Simulation summary

* Cl9 Cs3 Lu2 [No. 167]: r2SCAN and r2SCAN+rVV10 highest polar longitudinal frequency 298 cm-1
* LaPd2Sn2 [C2/m]: r²SCAN states at the Fermi level per eV per atom of its element (La 5d) 0.87, states at the Fermi level per eV per atom of its element (La 4f) 0.088, states at the Fermi level per eV per atom of its element (Pd 4d) 0.25, states at the Fermi level per eV per atom of its element (Sn 5s) 0.051, states at the Fermi level per eV per atom of its element (Sn 5p) 0.39
* α-BaCaAlF7: r2SCAN shifted to the HSE06 gap refractive index at 589 nm (at 28° from a) 1.47, refractive index at 589 nm (along b) 1.47, refractive index at 589 nm (at 14° from c) 1.48
* Au1 Fe4 Zr1 [No. 216], ε_biax = -1.5% in the (001) plane: r²SCAN lowest optical phonon at the zone centre (negative if imaginary) 114.3 cm⁻¹
* Ag2 Cl6 Li1 Pd1 [No. 1]: r²SCAN volume 22.9 Å³ per atom
* KLiO [Cmce], +0.75% shear strain between [100] and [010]: PET-OMAD-S+D3(BJ) (machine-learned potential) energy relative to the unstrained cell 0.005 meV/atom, shear stress 0.027 GPa
* Co3 Ni1 Sc4 [No. 123]: r²SCAN elastic constant (C11) 189 GPa, elastic constant (C12) 63.2 GPa, elastic constant (C13) 55.3 GPa, elastic constant (C33) 195 GPa, elastic constant (C44) 62.3 GPa, elastic constant (C66) 70.1 GPa
* β-Y2Si2O7 [No. 12], Ni on the Y site (Ni_Y): r2SCAN with HSE06 band edges emission width at 300 K (electron capture at charge 0) 0.62 eV
* In1 Ir1 O6 Rh1 [No. 163]: r²SCAN shear modulus 65.8 GPa, Young's modulus 176 GPa, Poisson ratio 0.34, density 8.09 g/cm³, hydrostatic bulk modulus 171 GPa, universal anisotropy index 0.54
* Os7 Si6 U4 [No. 139]: r²SCAN calculated band gap 0.00 eV
* Bi1 Pa1 S4 [No. 10]: r2SCAN+rVV10 electron effective mass 2.70 electron masses
* Ag3Fe(AsO4)2 [C2/m]: r2SCAN+U elastic constant (C44) 6.2 GPa, elastic constant (C55) 26.2 GPa, elastic constant (C66) -6.6 GPa, elastic constant (C15) 11.7 GPa, elastic constant (C25) 4.3 GPa, elastic constant (C35) 1.6 GPa
* La1 Mg4 Pd2 [No. 136]: r²SCAN volume 21.4 Å³ per atom
* Br4 Cs1 Cu2 Tl1 [No. 23]: SOGGA hole mass (harmonic mean over directions) 2.324 m_e
* Ac1 B4 Co4 Y1 [No. 123]: r²SCAN electrons per atom (filled shells, Co 3d) 7.8, band centre from the Fermi level (filled shells, Co 3d) -2.38 eV, electrons per atom (filled shells, B 2p) 2.5, band centre from the Fermi level (filled shells, B 2p) -3.49 eV
* ScMgGa [P63/mmc]: r²SCAN absorption of a small sphere in water (400 to 700 nm) 17 μm²/μm³, absorption of a small sphere in water (700 to 1350 nm) 5.5 μm²/μm³
* CaCu9Sn2 [P4/mbm]: r²SCAN states at the Fermi level 0.32 per eV per atom
* Al3 Sr3 Zn2 [No. 63]: r²SCAN unscreened plasma energy of free electrons 2.97 eV, least unscreened plasma energy over polarisations 1.97 eV, lowest plasmon 10.87 eV, plasmonic quality −ε1/ε2 at 633 nm 0.04, sunlight absorbed by an opaque piece 45 %, daylight through a 10 nm film 28 %
* Al1 O6 Sb1 Sn1 [No. 163], Al antisite on the Sn site (Al_Sn), optimal growth conditions for forming the defect: r2SCAN with HSE06 band edges (remark: further charges may be stable) formation energy with Fermi level at valence band top (charge +1) 3.04 eV, formation energy with Fermi level at valence band top (charge 0) 2.39 eV, formation energy with Fermi level at valence band top (charge -1) 3.81 eV
* Na2GaAs2 [C2/m]: r²SCAN interband ε2 (0.5 eV) 5.6, interband ε2 (0.75 eV) 1.5, interband ε2 (1 eV) 1.6, interband ε2 (1.25 eV) 2.1, interband ε2 (1.5 eV) 3.5, interband ε2 (2 eV) 4.3
* F6 Pb1 Rh1 Tl1 [No. 163]: r2SCAN shifted to the HSE06 gap refractive index at 589 nm (across c) 1.76, refractive index at 589 nm (along c) 1.72
* Pt1 Ru5 [No. 189]: r²SCAN formation energy 0.01 eV per atom
* Ge5 Ir4 [No. 116]: r²SCAN (remark: has imaginary modes; without LO-TO splitting) highest zone-center phonon 316 cm⁻¹
* amorphous BCN (atomic ratio B:C:N = 48:13:39, density 3.109 g/cm³): r2SCAN+rVV10 (remark: a learned potential made the glass; the glass is under strong stress) mean Born charge (B) 1.97 e, mean Born charge (C) -0.76 e, mean Born charge (N) -2.20 e
* T-YTaO4 [I41/a], Zr on Y's site: r2SCAN with HSE06 band edges zero phonon line (hole capture at charge -3) 5.03 eV, relaxation energy (hole capture at charge -3) 0.86 eV, mean phonon energy (hole capture at charge -3) 58 meV, lower bound on the Huang Rhys factor (hole capture at charge -3) 14.9, classical barrier to nonradiative capture (hole capture at charge -3) 5.04 eV, emission peak if radiative (hole capture at charge -3) 4.17 eV
* rock-salt ScN [Fm-3m], +1% biaxial strain in the (001) plane: GGA-PBEsol volume 11.4 Å³ per atom; vs observed: unstrained ScN (Fm-3m): volume 11.39 Å³/atom (diffraction)
* Sc4SiS3 [I4/mmm], P substituting for S (site 1 of 2), 1 in 12: PET-OMAD-S (machine-learned potential) substitution energy 0.96 eV
* Ga3 Pd1 [No. 63]: r²SCAN absorption of a small sphere in water (400 to 700 nm) 8.9 μm²/μm³, absorption of a small sphere in water (700 to 1350 nm) 3.2 μm²/μm³
* amorphous In–Si–Mg–O (22.8 at.% In, 9.8 at.% Si, 6.7 at.% Mg and 60.6 at.% O): r2SCAN+rVV10 (remark: a learned potential made the glass) harmonic heat capacity (500 K) 0.540 J/(g K), harmonic heat capacity (600 K) 0.562 J/(g K)
* Cu2 Mg1 Se3 Si1 Te1 [No. 8]: r²SCAN electron mass (at 13° from c) 0.17 m_e, electron mass (along b) 0.18 m_e, electron mass (at 13° from the normal to the bc plane) 0.20 m_e
* Ti2NbAl9 [Fmmm]: rev-vdW-DF2 formation energy -0.41 eV per atom
* N1 Sc2 Sn2 Y2 [No. 139]: r²SCAN volume 22.3 Å³ per atom